Within r²SCAN+SOC, kesterite-type Ag₂ZnGeS₄ is found to have a σ/τ (undoped, 900 K) of 0.0012 ×10¹⁸ per Ω m s.

In experiments on LaH2 (Fm-3m), a = 5.646 Å (diffraction) and the density is 5.14 g/cm³ (fcc). Within DFT-r2SCAN, fluorite-type LaH2 (Fm-3m) is found to have a lattice parameter along the a axis of 5.667 Å, a volumetric mass density of 5.144 g/cm^3, an average nearest-neighbor distance of 2.454 Å and an average distance from La to its 8 nearest neighbors of 2.454 Å.

Within HSE06+SOC, n-type conduction in HfNb(PO₄)₃ (R3c) is found to have a thermopower at 600 K for a doping level of 1e+18 cm⁻³ of -754 μV/K, a thermopower at 600 K for a doping level of 1e+19 cm⁻³ of -556 μV/K, a thermopower at 600 K for a doping level of 1e+20 cm⁻³ of -357 μV/K and a thermopower at 600 K for a doping level of 1e+21 cm⁻³ of -153 μV/K.

LaAl₃(BO₃)₄ (R32) was studied in DFT-HSE06, where its high-frequency dielectric constant ε∞ equals 3.08, its index of refraction equals 1.75, its refractive index anisotropy (Δn) equals 0.076, its optical reflectivity at photon energies below Eg equals 0.075 and its αel equals 18.2 Å³ per formula unit.

C26H18F8N4O8 (P-1) was studied in r²SCAN+rVV10 shifted to the HSE06 gap, where its absorption threshold for vertical transitions at α = 1 μm⁻¹ equals 4.41 eV, its computed absorption edge offset above Eg equals 0.06 eV, its absorption threshold for vertical transitions at α = 10 μm⁻¹ equals 4.62 eV, its direct optical absorption coefficient α at λ = 589 nm equals 0.00 per μm and its limiting efficiency of a 0.5-micrometre-thick solar cell based on the direct absorption spectrum equals 0.0 %.

Within PET-OMat-S (machine-learned potential), CdAu2Al (P4/mmm) is found to have a lowest zone-centre optic mode frequency (negative when imaginary) of 42.66 cm-1.

Vacancy-mediated zinc self-diffusion in ordered Cd₀.₂Zn₀.₈Se (R3m) (ion charge: 2, path: the easiest) was studied in r²SCAN on a learned potential's paths, where its migration energy barrier equals 1.27 eV.

Within r²SCAN+rVV10, FrLi₂P (Pmmn) is found to have an energy offset between the first and second valence bands of 0.08 eV.

Within DFT-HSE06, a carbon-for-oxygen substitution in AgSnO(PO₄) (C2/c) (on the 8f position with (x, y, z) = (0.18, 0.42, 0.9)) is found to have a (+2/+1) level relative to the valence band maximum of 0.52 eV, a (+2/+1) level's depth below the conduction band minimum of 2.68 eV, a (+1/0) level relative to the valence band maximum of 0.54 eV, a (+1/0) level's depth below the conduction band minimum of 2.65 eV, a (0/-1) level relative to the valence band maximum of 1.95 eV and a (0/-1) level's depth below the conduction band minimum of 1.24 eV.

HfPt₈ (I4/mmm) was studied in r²SCAN-L, where its volume equals 16.0 Å3/atom.

Within r²SCAN+rVV10, ordered AuTe₀.₅S₀.₅ (Cm) (absolute temperature 300 K) is found to have a frequency ω at which the normalized cumulative κL of 100 nm grains reaches 50% of 40 cm-1 and a frequency ω at which the normalized cumulative κL of 100 nm grains reaches 90% of 83 cm-1.

Within DFT-HSE06, the (130) surface of Ca3As4 (Fdd2) (ending in Ca (out of 3 Ca) over half a plane of As and 2 As, from the bulk band edges) is found to have a surface electron affinity (EA) of 2.80 eV.

Within PET-OMat-S (machine-learned potential), Pb₄GeS₂Se₃ (R3̄m) (remark: without LO-TO splitting) is found to have a highest optical phonon frequency at Γ of 221 cm-1.

A molybdenum-for-zinc substitution in kesterite copper zinc germanium sulfide (I4̄) (1 out of 4) was studied in DFT-HSE06 (remark: doubtful: it includes the strain energy of another functional's geometry), where its substitutional energy equals 2.73 eV.

Experiment gives BaTiO3 (P4mm) an electronic permittivity of 5.76 (square of refractive index) and a size of the birefringence of 0.064 (single crystal, at 600 nm). Experiment gives BaTiO3 (phase not stated) a refractive index of 2.42 (at 632.8 nm, above the Curie temperature). Within r²SCAN shifted to the HSE06 gap, rhombohedral barium titanate is found to have a long-wavelength limit of the optical refractive index n∞ of 2.21, a high-frequency dielectric constant ε∞ of 4.87, an optical constant n at 589 nm of 2.28, a birefringence Δn at long wavelengths of 0.074, a Δn(589 nm) of 0.085 and a V-number of 23.

MgCu2In (Fm-3m) was studied in DFT-r2SCAN, where its bulk modulus K equals 94 GPa.